{"compound": "ordered Cs0.5Li2.5Bi", "space_group": "P3m1", "method": "GGA-PBEsol", "cell volume per atom [A^3/atom]": 28}
{"compound": "ordered Sn0.125Si0.875", "space_group": "P3m1", "system": "+2.4% (0001) biaxial strain", "method": "PET-MAD-S 1.6 (machine-learned potential)", "cell volume per atom [A^3/atom]": 23}
{"compound": "CdMn7In16O32", "space_group": "C2", "method": "r2SCAN+U", "cell volume per atom [A^3/atom]": 13}
{"compound": "PtCu3", "space_group": "Pmm2", "method": "PET-OMat-S (machine-learned potential)", "cell volume per atom [A^3/atom]": 13}
{"compound": "Y3Sc2InN6", "space_group": "C2/m", "method": "PET-MAD-S 1.6 (machine-learned potential)", "cell volume per atom [A^3/atom]": 13}
{"compound": "AsIO5", "space_group": "Cc", "method": "r²SCAN", "cell volume per atom [A^3/atom]": 15}
{"compound": "Ba2BiFeS5", "space_group": "Pnma", "method": "revPBE+D3", "cell volume per atom [A^3/atom]": 25, "experiment": "volume = 26.52 Å³/atom (293 K, diffraction)"}
{"compound": "CsCl-type scandium phosphide", "method": "WC", "cell volume per atom [A^3/atom]": 17, "experiment": "ScP (Fm-3m): volume = 18.74 Å³/atom (diffraction)"}
{"compound": "ZrCo0.75Rh0.25P", "space_group": "Pnma", "system": "chemically disordered alloy", "method": "r²SCAN", "cell volume per atom [A^3/atom]": 14}
{"compound": "InBiO3", "space_group": "R-3", "system": "at 2 GPa", "method": "PET-MAD-S 1.6 (machine-learned potential)", "cell volume per atom [A^3/atom]": 14, "experiment": "InBiO3 (Pna21) at ambient pressure: volume = 13.99 Å³/atom (diffraction)"}
{"compound": "LiCaPr5C2Br10", "space_group": "Cm", "method": "r²SCAN", "cell volume per atom [A^3/atom]": 29}
{"compound": "Sr2Ga3Ge", "space_group": "Fmmm", "method": "r²SCAN", "cell volume per atom [A^3/atom]": 25}